At the r²SCAN level, LuBi3O6 (R-3) shows an elastic constant (C11) of 104 GPa, an elastic constant (C12) of 26.6 GPa, an elastic constant (C13) of 44.2 GPa, an elastic constant (C33) of 107 GPa, an elastic constant (C44) of 35.0 GPa and an elastic constant (C14) of -0.4 GPa.
According to r2SCAN+rVV10, CdAsBr (P21/m) has a field gradient Vzz (Br) of -19.9 ×10²¹ V/m², a field gradient's asymmetry (Br) of 0.28, a quadrupole coupling size (Br) of 148 MHz and a highest NQR line (Br) of 75.0 MHz.
At the r²SCAN level, La4Ag (I4/mmm) shows a colour CIELAB (L*) of 82, a colour CIELAB (a*) of 1, a colour CIELAB (b*) of -3 and a colour CIELAB (C*) of 3.
According to spin-polarised G0W0 from HSE06 (with r2SCAN+U's spin-orbit coupling added), CuNi3O4 (Cmmm) has a splitting of the conduction edge between the spins by G0W0 from HSE06 with spin-orbit coupling of 0.00 eV and a band gap by G0W0 from HSE06 with spin-orbit coupling of 3.60 eV.
At the r2SCAN+rVV10 level, AlSnSbTe (R3m) shows a bulk modulus of 24 GPa.
At the r²SCAN level, La4RuAu3 (Pm) shows an elastic constant (C11) of 99.4 GPa, an elastic constant (C12) of 54.3 GPa, an elastic constant (C13) of 51.9 GPa, an elastic constant (C22) of 89.1 GPa, an elastic constant (C23) of 58.4 GPa and an elastic constant (C33) of 85.7 GPa.
According to r²SCAN, BaAg4Sb2 (R-3m) has a density of states within about 0.2 eV of the Fermi level of 0.130 states/eV per atom.
At the r²SCAN level, YNbGa (P4/nmm) shows an electrons per atom (filled shells, Ga 4p) of 2.5 and a band centre from the Fermi level (filled shells, Ga 4p) of -1.75 eV.
At the r²SCAN level, K2S2O6 (P321) shows a volume of 17.4 Å³/atom. Measurements on K2S2O6 (P321) find a volume of 17.40 Å³/atom (diffraction).
At the r²SCAN level, YCu2ScO2Se2 (P4mm) shows a distance to the next valence band of 0.00 eV.
At the r²SCAN level, Ca2FePdN (P4/mmm) shows an absorption of a small sphere in water (400 to 700 nm) of 22 μm²/μm³ and an absorption of a small sphere in water (700 to 1350 nm) of 4.4 μm²/μm³.
At the PET-OMat-S (machine-learned potential) level, RuRh3Co2 (P3m1) shows a formation energy of 0.09 eV/atom.
At the r2SCAN shifted to the HSE06 gap level, Rb2CdNp3O12 (C2/c) shows a refractive index at long wavelengths of 1.96, an electronic permittivity of 3.84, a refractive index at 589 nm of 2.02, a birefringence at long wavelengths of 0.034, a birefringence at 589 nm of 0.066 and a Abbe number of 19.
According to DD-RSH-CAM, Te vacancy in Cd4Te3S (Pmm2) (site 1c at 0.5 0 0.27) (remark: further charges may be stable) has a transition level above valence band (+2/0) of 1.15 eV and a transition level below conduction band (+2/0) of 0.55 eV.
According to r2SCAN+rVV10, BaSrCuGe (R3m) has an electrons per atom (filled shells, Ba 5p) of 6.0, a band centre from the Fermi level (filled shells, Ba 5p) of -14.16 eV, an electrons per atom (filled shells, Cu 3d) of 9.8, a band centre from the Fermi level (filled shells, Cu 3d) of -3.06 eV, an electrons per atom (filled shells, Ge 4s) of 1.7 and a band centre from the Fermi level (filled shells, Ge 4s) of -8.16 eV.
According to HSE06 with r2SCAN's spin-orbit shift, monolayer WTeSe stacked on monolayer MoxW1−xS2 (x = 0.25) has a calculated lower sheet's gap of 2.05 eV and a calculated upper sheet's gap of 1.49 eV.
According to r2SCAN+rVV10, P4/mbm YB4(100) on Fm-3m Au(100) has a work of separation of 2.88 J/m², a shortest distance across of 2.08 Å and a contact potential of -1.39 eV.
According to r2SCAN+U ΔSCF, scaled to measurement, Ca3SiO5 (P4/nmm) has an estimated energy of Ce³⁺'s lowest 4f-5d absorption of 3.11 eV.
According to r2SCAN+rVV10 shifted to the HSE06 gap, C17H13BrO2Se (P-1) has a refractive index at long wavelengths of 1.90, an electronic permittivity of 3.60, a refractive index at 589 nm of 1.97, a birefringence at long wavelengths of 0.272, a birefringence at 589 nm of 0.315 and a Abbe number of 17.
At the r2SCAN with spin–orbit coupling level, CB electrons in AgPdO2 (P2/m) (remark: The undoped crystal's own electrons and holes change the coefficient by 10 μV/K or more up to 10¹⁸ per cm³ at 300 K, up to 10²⁰ at 600 K and up to 10²⁰ at 900 K, and the second set's often at heavier doping and lower temperature too. Those values hang on the gap, and on giving electrons and holes the same relaxation time. r2SCAN usually makes a gap too narrow. HSE06 gives these bands a gap of 1.23 eV) shows a Seebeck coefficient at 600 K (doping 1e+18 per cm³) of -131 μV/K, a Seebeck coefficient at 600 K (doping 1e+19 per cm³) of -186 μV/K, a Seebeck coefficient at 600 K (doping 1e+20 per cm³) of -232 μV/K and a Seebeck coefficient at 600 K (doping 1e+21 per cm³) of -83 μV/K.
According to r²SCAN, K3In3RhO8 (R-3m) has an energy above hull of 18 meV/atom, a cohesive energy of 4.16 eV/atom and a density of 5.14 g/cm³.
According to HSE, orthorhombic tridymite (SiO2) (C2221) (+0.8% uniaxial strain along [100]) has a calculated smallest direct gap of 7.380 eV, an energy relative to the unstrained cell of 0.184 meV/atom and a uniaxial stress, positive in tension of 0.462 GPa. Measurements on unstrained SiO2 (P42/mnm) find an optical gap of 8.75 eV (single crystal, 290 K, optical absorption threshold).
According to r²SCAN, the (111) surface plane of ZnGa2SnN4 (I-42m) (remark: may be polar) has a surface energy of 2.15 J/m2.
At the r²SCAN level, Ca2Te3O8 (C2/c) shows a mean electron effective mass of 1.10 m_e.
At the r2SCAN+rVV10 with HSE06 band edges level, a cubic TiC(100)/cubic Lu2Ti2O7(100) stack (remark: this method failed a lab check: a barrier's change between two metals on one substrate) shows an electron barrier of 0.60 eV and a hole barrier of 3.67 eV.
At the r2SCAN+U level, NiVO4 (Cm) shows a shear modulus of 52.3 GPa, a Young's modulus of 137 GPa, a Poisson ratio of 0.31, a density of 4.86 g/cm³, a hydrostatic bulk modulus of 99.8 GPa and a universal anisotropy index of 4.3.
According to r²SCAN, Na3SbO4 (P2/c) has a formation energy of -1.83 eV/atom. In the lab, Na3SbO4 (phase not stated) shows a formation enthalpy of -346.4 kcal/mol.
According to r²SCAN, MgCu5Ge2 (P4/mmm) has an interband ε2 (3 eV) of 16 and an interband ε2 (5 eV) of 7.5.
At the GGA-PBEsol level, ScCo2Hf (Fm-3m) shows a density of 9.522 g/cm³, a mean distance to the nearest neighbour of 2.684 Å, a lattice constant a of 6.198 Å and a mean distance from the Hf site to its 8 nearest neighbours of 2.684 Å.
At the r²SCAN level, SnSb2O6 (C2/c) (-1.6% biaxial strain in the (001) plane) shows a volume of 12.5 Å³/atom.
According to r²SCAN, NaYIn4S8 (R3m) has an energy above hull of 51 meV/atom, a cohesive energy of 3.85 eV/atom and a density of 4.06 g/cm³.
At the r²SCAN level, NbP3O9 (Cc) shows a net magnetic moment of 0.15 μB/atom.